DFT results

In the lab, unstrained GaAs (F-43m) shows a shear modulus of 46.6 GPa, a Young's modulus of 119 GPa (single crystal), a Poisson's ratio of 0.24 and a longitudinal speed of sound of 5.24 km/s.
Task: estimate the PBEsol result for GaAs (-1% strain applied along the [110] axis).
Answer: Hill-averaged shear modulus G$_H$ 43.18 GPa, E$_{Hill}$ 107.9 GPa, E$_{strained}$ − E$_{unstrained}$ 0.906 meV per atom, ν$_H$ 0.249 and polycrystalline longitudinal sound velocity 4.929 km/s

Task: estimate the PET-OMAD-S (machine-learned potential) result for ordered LaSb$_{0.25}$P$_{0.75}$ (space group Pm$\bar{3}$m, #221).
Answer: Hill-averaged shear modulus G$_H$ 17.33 GPa, E$_{Hill}$ 48.32 GPa, highest phonon frequency at q = 0 for the cell used in the calculation 166.6 cm⁻¹, mixing enthalpy with respect to Fm$\bar{3}$m LaP and Fm$\bar{3}$m LaSb 65.99 meV per atom, ν$_H$ 0.394 and polycrystalline longitudinal sound velocity 4.222 km/s

Q: What does SevenNet-l3i5 (machine-learned potential) give for NbAs (space group I4$_1$md, #109)?
A: The Hill-averaged shear modulus G$_H$ is 71.41 GPa, the E$_{Hill}$ is 189.0 GPa, the C$_{11}$ is 269.9 GPa, the C$_{12}$ is 168.8 GPa, the C$_{13}$ is 138.6 GPa and the C$_{33}$ is 203.4 GPa.

Measurements on TiO2 (phase not stated) find a shear modulus of 111.5 GPa (ceramic, pore-free). Measurements on TiO2 (rutile, P42/mnm) find a Young's modulus of 283 GPa (ceramic), a Poisson's ratio of 0.28 and a longitudinal speed of sound of 9.27 km/s (polycrystal).
Task: estimate the PBEsol result for TiO2(B) (space group C2/m).
Answer: Hill-averaged shear modulus G$_H$ 64.17 GPa, E$_{Hill}$ 173.5 GPa, relative energy (anatase structure taken as zero) 1.55 meV per atom, ν$_H$ 0.352 and polycrystalline longitudinal sound velocity 8.664 km/s

Task: estimate the PBEsol result for In$_4$SbN$_3$ (space group P$\bar{4}$3m, #215).
Answer: Hill-averaged shear modulus G$_H$ 24.00 GPa, E$_{Hill}$ 66.32 GPa, highest phonon frequency at q = 0 for the cell used in the calculation 422.2 cm⁻¹, mixing enthalpy with respect to F$\bar{4}$3m InSb and F$\bar{4}$3m InN 316.8 meV per atom, ν$_H$ 0.382 and Vickers hardness (empirical model) 3.624 GPa

Task: estimate the PBEsol result for In$_2$AlAs$_3$ (space group I$\bar{4}$m2, #119).
Answer: Hill-averaged shear modulus G$_H$ 30.27 GPa, E$_{Hill}$ 77.92 GPa, C$_{11}$ 108.5 GPa, C$_{12}$ 27.79 GPa and C$_{13}$ 47.55 GPa

Measurements on RbI (Fm-3m) find a shear modulus of 5.03 GPa, a Young's modulus of 13 GPa (polycrystal, 298 K), a C11 of 25.8 GPa (on a single crystal), a C12 of 3.77 GPa (cubic, single crystal, 300 K) and a C44 of 2.78 GPa (NaCl structure, single crystal, 298 K, adiabatic, ultrasonic).
Task: estimate the PBEsol result for NaCl-type RbI.
Answer: Hill-averaged shear modulus G$_H$ 5.27 GPa, E$_{Hill}$ 13.65 GPa, C$_{11}$ 27.28 GPa, C$_{12}$ 2.92 GPa and C$_{44}$ 2.77 GPa

When ZnS (P63mc) is measured, the shear modulus is 33.3 GPa (single crystal), the Young's modulus is 87.3 GPa (single crystal), the C11 is 131.2 GPa, the C12 is 59 GPa (single crystal, ultrasonic) and the C13 is 45 GPa (wurtzite (2H), single crystal, 298 K).
Q: What does PBEsol give for wurtzite ZnS?
A: The Hill-averaged shear modulus G$_H$ is 33.90 GPa, the E$_{Hill}$ is 89.00 GPa, the C$_{11}$ is 126.9 GPa, the C$_{12}$ is 60.64 GPa and the C$_{13}$ is 46.91 GPa.